DFT (LDA) gives PtMg₂ in C2/c a formation energy from the elements of -0.63 eV atom⁻¹. Experimentally, PtMg2 (I4/mcm) has a formation enthalpy of -196 kJ/mol (at 298 K, by solution calorimetry). r2SCAN+rVV10 gives TiK₂Br₄F₂ in C2/m a distance between the nearest titanium and fluorine atoms of 1.84 Å, a distance between the nearest titanium and bromine atoms of 2.53 Å and a distance between the nearest potassium and fluorine atoms of 2.87 Å. DFT (r2SCAN) predicts that AlPdCu₂ in F-43m has a bare Drude plasma energy of 8.80 eV, a lowest-energy plasmon of 15.33 eV, a −ε′/ε″ (633 nm) of 4.0, an αs (opaque sample) of 19 %, a visible light transmittance of a 10 nm film of 53 % and an average interband contribution to Im(ε) in the 800–2500 nm range of 1.9. SevenNet-0 (machine-learned potential) gives AlCuCsF₆ in C2 a lowest zone-center optical phonon frequency (negative if imaginary) of 54.58 cm⁻¹. Stillinger-Weber (force field) gives ordered Cd₀.₂Hg₀.₈Te in Imm2 a lowest zone-center optical phonon frequency (negative if imaginary) of 33.13 cm⁻¹. PET-OMat-S (machine-learned potential) predicts that a substitutional Ta impurity at the Y site (Ta_Y) in Al₃Y₂Si₂ in C2/m (1 in 8) has an energy of substitution of 1.90 eV. r2SCAN+rVV10 gives ZnMgTeS in R3m a r2SCAN Boltzmann-transport lattice thermal conductivity κl along the best-conducting direction at 300 K of 17.48 W/(m K). r2SCAN+rVV10 gives CuSO₃ in C2/m a mean Bader basin volume V_Bader of Cu of 11.7 Å^3, a mean Bader basin volume V_Bader of S of 12.1 Å^3 and a mean Bader basin volume V_Bader of O of 14.0 Å^3.